Calculated properties

At the r²SCAN level, In5Pd4Rh in P4/mmm shows a nearest-neighbour Rh–In distance of 2.79 Å and a nearest-neighbour Pd–In distance of 2.82 Å. According to r²SCAN, cubic perovskite CdF3K has an E above hull of 27 meV atom⁻¹, an E_coh per atom of 3.59 eV atom⁻¹ and a theoretical density of 4.10 g/cc. According to r²SCAN, CuLiTe in P4/nmm has an E above hull of 39 meV atom⁻¹, an E_coh per atom of 3.18 eV atom⁻¹, a theoretical density of 5.73 g/cc and a spin-orbit-corrected formation energy per atom of -0.589 eV atom⁻¹. At the r²SCAN level, AcGa2PdPt2 in P-3m1 shows a L* value of 80, a CIELAB a* of -2, a colour coordinate b* of 5 and a C* (CIELAB color) of 5. According to r²SCAN + SOC, Ag2GeS3 in Imm2 (remark: The undoped crystal's own electrons and holes change the coefficient by 10 μV/K or more up to 10¹⁹ per cm³ at 300 K, up to 10²⁰ at 600 K and up to 10²⁰ at 900 K, and the second set's often at heavier doping and lower temperature too. Those values, of which some even have their sign reversed, hang on the gap, and on giving electrons and holes the same relaxation time. r2SCAN usually makes a gap too narrow. HSE06 gives these bands a gap of 0.80 eV) has a number density of carriers of each sign without doping at 300 K of 4.5e+17 per cm³, a number density of carriers of each sign without doping at 600 K of 5.7e+18 per cm³ and a number density of carriers of each sign without doping at 900 K of 2.1e+19 per cm³. According to r²SCAN+rVV10, AlLiMg2Te4 in I-42m has a theoretical density of 3.89 g/cc, a formation energy ΔE_cp relative to the most competing phases of 4 meV atom⁻¹ and an E_coh per atom of 3.30 eV atom⁻¹. At the r²SCAN level, Al12Mg16Ta in R3m shows a density of states at the Fermi level with spin-orbit coupling of 0.39 per eV per atom and a binding energy per atom relative to free atoms (SOC included) of 2.68 eV atom⁻¹. At the GAM level, HfO4Si in P63mc (fixed TiSiO4 cell) (remark: without LO-TO splitting) shows a highest optical phonon frequency at Γ of 1286 1/cm. As measured, unstrained HfO4Si (I41/amd) has a highest zone-centre phonon of 1018 cm⁻¹ (Raman spectroscopy).